HSE run on C₁₈H₄₈GeSi₄ (R3, no. 146) finished: calculated energy band gap = 5.82 eV
PBE0 run on ordered Cd₀.₂Hg₀.₈Se₀.₄Te₀.₆ (R3m, no. 160) finished: calculated energy band gap = 0.42 eV
HSE run on W₂MoNi (P4/mmm, no. 123) finished: calculated energy band gap = 0.00 eV
HSE run on Pb₂CdSSe₂ (I4mm, no. 107) finished: calculated energy band gap = 0.44 eV
HSE run on Mg₂WO₅ (Cmcm, no. 63) finished: calculated energy band gap = 4.00 eV
r²SCANh run on ZrVO₄ (P2/c, no. 13) finished: calculated energy band gap = 2.14 eV
RPBE run on RbOs₂O₆ β-pyrochlore finished: calculated energy band gap = 0.00 eV [measured: band gap = 0 eV (a metal, no gap)]
LC-ωPBE run on Tl₆SI₄ (P4/mnc, no. 128), at the r2SCAN+rVV10 geometry finished: calculated energy band gap = 5.97 eV [measured: band gap = 2.04 eV (direct)]
HSE06+D3 run on Ga12TeS11 (P31m) finished: calculated energy band gap = 2.08 eV
HSE run on W2P (I4/mcm), on the lattice of W2B finished: calculated energy band gap = 0.00 eV
rVV10 run on Hf3Cu (P4/mmm), (110) surface, 6.6 Å film finished: calculated energy band gap = 0.00 eV
GGA-PBEsol run on SnCdTeSe (P4/mmm), at 2 GPa finished: calculated energy band gap = 0.00 eV